Formula & Space group & System & Method & Remark & Result & observed \\
\hline
SnY4GeTe2 & I-4m2, tetragonal & - & r2SCAN+rVV10 & - & reflectance at 450 nm 37 %; reflectance at 550 nm 38 %; reflectance at 633 nm 38 %; reflectance at 650 nm 38 % & - \\
InPu2Br6 & P-31m & - & r2SCAN+U & - & J_s 0.36 T & - \\
PdRhCaAs2 & I-4m2, tetragonal & - & DFT (r2SCAN) & - & number of electrons in occupied 4d states per Rh atom 8.5; E_F-referenced center of mass of the occupied Rh 4d partial DOS -2.64 eV; number of electrons in occupied 4d states per Pd atom 9.3; E_F-referenced center of mass of the occupied Pd 4d partial DOS -3.76 eV; number of electrons in occupied 4s states per As atom 1.6; E_F-referenced center of mass of the occupied As 4s partial DOS -12.05 eV & - \\
Zn10Co3 & Fmm2, orthorhombic & - & DFT (r2SCAN) & - & magnetic moment 0.32 μB/atom & - \\
Nb3Bi2O6 & P-62m, hexagonal & - & DFT (r2SCAN) & - & mass per unit volume 8.23 g/cm³; decomposition energy (negative if stable) 288 meV/atom; cohesive energy per atom 5.72 eV/atom; electronic DOS g(E_F) 0.30 per eV per atom & - \\
Be(NH3)2F2 & P21/c & - & hybrid DFT (HSE06) & - & calculated E_gap 8.15 eV & - \\
MnHfBr6 & P-31c & - & r2SCAN+U+rVV10 & - & average on-site IFC (Mn) 74 N/m; average on-site IFC (Hf) 192 N/m; average on-site IFC (Br) 76 N/m & - \\
AgTlTe3 & C2/c, monoclinic & - & r2SCAN+rVV10 & - & formation energy -0.10 eV/atom & - \\
CuPt3Ca4 & Pmm2, orthorhombic & - & DFT (r2SCAN) & - & Cu-site V_zz 4.14 ×10²¹ V/m²; asymmetry parameter of the electric field gradient at Cu 0.88; magnitude of the Cu quadrupole coupling constant 22.0 MHz; maximum copper nuclear quadrupole resonance (NQR) frequency 12.4 MHz & - \\
CH3Br & Cmc21 & - & r2SCAN+rVV10 & - & energy above hull (E_hull) 44 meV/atom; cohesive energy per atom 3.43 eV/atom; mass per unit volume 2.49 g/cm³ & - \\
junction between In0.0625Ga0.9375As and Zn0.6875Mg0.3125Se on GaAs(110) & - & - & HSE06 + SOC & this method failed a lab check: barrier for electrons & E_c(second layer) - E_c(first layer) 0.182 eV & - \\
Hf3TiN2 & Amm2 & - & DFT (r2SCAN) & - & Drude plasma frequency 3.87 eV; rms Fermi velocity ⟨v_F²⟩^(1/2) 4.45 ×10⁵ m/s; figure of merit ρ_0λ 15.1 ×10⁻¹⁶ Ω m²; lowest plasma frequency ω_p 2.85 eV; Drude plasma energy (maximum over directions) 5.26 eV; ρ × λ (best axis) 8.15 ×10⁻¹⁶ Ω m² & - \\
C10H14O4Pt & P-1 & at 2 GPa & PET-OMAD-S+D3(BJ) (machine-learned potential) & - & cell volume per atom 7.9 Å³ per atom & C10H14O4Pt (P-1) at ambient pressure: volume = 9.54 Å³/atom (200 K, diffraction) \\
Ba2AuN & R-3m & holes & r2SCAN + SOC & The undoped crystal's own electrons and holes change the coefficient by 10 μV/K or more up to 10¹⁸ per cm³ at 600 K and up to 10¹⁹ at 900 K, and the second set's often at heavier doping and lower temperature too. Those values, of which some even have their sign reversed, hang on the gap, and on giving electrons and holes the same relaxation time. r2SCAN usually makes a gap too narrow. HSE06 gives these bands a gap of 0.93 eV & absolute Seebeck coefficient S(T = 600 K) at doping level N = 1e+18 cm⁻³ 544 μV/K; absolute Seebeck coefficient S(T = 600 K) at doping level N = 1e+19 cm⁻³ 538 μV/K; absolute Seebeck coefficient S(T = 600 K) at doping level N = 1e+20 cm⁻³ 343 μV/K; absolute Seebeck coefficient S(T = 600 K) at doping level N = 1e+21 cm⁻³ 151 μV/K & - \\
Ga8PAs6Sb & R3m & on the lattice of Al8PAs6Sb & PBEsol0 & - & calculated lowest direct band-gap energy E_dir 0.982 eV & - \\
PtZnLa2O6 & R-3, rhombohedral & - & DFT-PBEsol & - & B_0 169 GPa & - \\
Ta2Na2SeS3 & P3m1, trigonal & - & DFT (r2SCAN) & - & calculated smallest direct band-gap energy E_g,dir 1.34 eV; calculated band gap with SOC 0.71 eV & - \\
zircon-type yttrium orthoarsenate & I41/amd, tetragonal & F at the O position (FO) & hybrid DFT (HSE06) & - & (-/+) thermodynamic transition level above the valence band edge 3.67 eV; (-/+) thermodynamic transition level below the conduction band edge 2.44 eV & - \\
K2Ni(NO3)4 & Cc & - & r2SCAN+U & - & electron density-of-states effective mass 8.2 m₀; effective density of states at the conduction band edge at 300 K 5.9e+20 per cm³; energy separation to the next conduction band of the same spin 0.00 eV; ΔE from CBM to opposite-spin CBM 0.01 eV; density of states effective mass of holes 16 m₀; hole effective density of states (Nv) at 300 K 1.6e+21 per cm³ & - \\
InAuPd4 & C2/m, monoclinic & - & r2SCAN+SOC & - & formation energy -0.36 eV/atom & - \\
fcc calcium metal & Fm-3m, cubic & - & vdW-DF3-opt2 & - & cell volume per atom 40.2 Å³ per atom & volume = 43.93 Å³/atom (298 K, diffraction) \\
Al3GaP4 & P-43m, cubic & Ga monovacancy (VGa) & hybrid DFT (HSE06) & - & ZPL position for hole capture by a center of charge -2 1.25 eV; relaxation energy E_rel (hole capture, initial charge -2) 0.26 eV; average vibrational quantum for hole capture by a center of charge -2 31 meV; S (Huang–Rhys, lower bound) for h⁺ capture at q = -2 8.3; classical barrier ΔE_b for non-radiative hole capture in the -2 charge state 0.95 eV; free-to-bound emission peak (radiative hole capture, initial q = -2) 0.99 eV & - \\
Ba8As5I & I-4 & - & r2SCAN+rVV10 & - & m_h* (ab plane) 1.3 m₀; m_h* along c 0.57 m₀ & - \\
C7H8ClCuN3O2 & P-1 & - & r2SCAN+rVV10 & - & slope of E_g versus pressure -7.9 meV/GPa; calculated band gap volume deformation potential 0.15 eV; calculated logarithmic volume derivative of the minimum direct bandgap 0.12 eV; normalized volume derivative of the magnetic moment, (V/M)(dM/dV) 0.06; modulus of hydrostatic compression 18.4 GPa & - \\